Computed values

| crystal | symmetry | measured | theory | result |
|---|---|---|---|---|
| Rh<sub>2</sub>PdPt<sub>9</sub> | P4/mmm, No. 123 | - | r2SCAN meta-GGA | magnetic moment on the rhodium atom 1.08 μB; magnetic moment on the palladium atom 0.35 μB |
| Fe<sub>5</sub>Co | Cmmm, No. 65 | - | r2SCAN meta-GGA | magnetic moment on the cobalt atom 1.92 μB |
| Li4MnCl6F | I-4m2 | - | r2SCAN+U | magnetic moment on the manganese atom 3.81 μB |
| Sc<sub>3</sub>Pu(BO<sub>3</sub>)<sub>4</sub> | C2, No. 5 | - | r2SCAN meta-GGA | magnetic moment on the plutonium atom 4.47 μB |
| RbEuI<sub>3</sub> | Cmcm, No. 63 | - | r2SCAN+rVV10 | magnetic moment on the europium atom 6.93 μB |
| Ni<sub>5</sub>Pt<sub>2</sub>Zn<sub>2</sub> | P-1, No. 2 | - | r2SCAN meta-GGA | magnetic moment on the platinum atom 0.19 μB |
| CoPd<sub>2</sub> | Immm, No. 71 | - | r2SCAN meta-GGA | magnetic moment on the cobalt atom 2.28 μB; magnetic moment on the palladium atom 0.30 μB |
| BaRuF<sub>6</sub> | P-1, No. 2 | - | r2SCAN meta-GGA | magnetic moment on the ruthenium atom 1.16 μB |
| VFe3Rh4 | Pmma | - | r2SCAN meta-GGA | magnetic moment on the vanadium atom -1.47 μB |
| CsKPuBr6 | P-31c | - | r2SCAN+rVV10 | magnetic moment on the plutonium atom 4.00 μB; magnetic moment on the bromine atom -0.03 μB |
| CrFe<sub>5</sub>Co<sub>6</sub> | Immm, No. 71 | - | r2SCAN meta-GGA | magnetic moment on the chromium atom 2.36 μB |
| CaSc2VO6 | P1 | - | r2SCAN+U | magnetic moment on the vanadium atom 0.78 μB |
| EuAu<sub>5</sub> | P6/mmm, No. 191 | ordered moment = 7 μB (single crystal, for Eu, 2 K, saturation magnetisation) | r2SCAN meta-GGA | magnetic moment on the europium atom 6.86 μB |
| europium orthotantalate | C2/c, No. 15 | - | r2SCAN meta-GGA | magnetic moment on the europium atom 5.95 μB |
| nickel antimony sulfide | Pmn2<sub>1</sub>, No. 31 | - | r2SCAN meta-GGA | magnetic moment on the nickel atom 0.43 μB; magnetic moment on the sulfur atom 0.07 μB |
| Rb<sub>2</sub>LiMnCl<sub>6</sub> | P-3m1, No. 164 | - | r2SCAN+U+rVV10 | magnetic moment on the manganese atom 3.95 μB; magnetic moment on the chlorine atom -0.04 μB |
| YNbFe<sub>10</sub> | Pmmm, No. 47 | - | r2SCAN meta-GGA | magnetic moment on the yttrium atom -0.33 μB; magnetic moment on the niobium atom -1.00 μB |
| KSr<sub>2</sub>NpBr<sub>8</sub> | P2/m, No. 10 | - | r2SCAN+rVV10 | magnetic moment on the neptunium atom 3.76 μB |
| Ba<sub>5</sub>In<sub>2</sub> | Ibam, No. 72 | - | r2SCAN meta-GGA | magnetic moment on the indium atom -0.11 μB |
| Na3ScPu2Se6 | C2/m | - | r2SCAN+rVV10 | magnetic moment on the scandium atom 0.03 μB; magnetic moment on the plutonium atom 4.80 μB |
| V<sub>5</sub>WMn<sub>6</sub> | Cmmm, No. 65 | - | r2SCAN meta-GGA | magnetic moment on the tungsten atom -0.95 μB |
| Rb<sub>2</sub>PdPu<sub>3</sub>O<sub>12</sub> | C2/m, No. 12 | - | r2SCAN meta-GGA | magnetic moment on the palladium atom 0.33 μB |
| Ba10CuZn4W5O30 | C2/m | - | r2SCAN meta-GGA | magnetic moment on the copper atom 0.70 μB |
| Sr<sub>2</sub>ScCrO<sub>6</sub> | C2/m, No. 12 | - | r2SCAN+U | magnetic moment on the chromium atom 0.96 μB |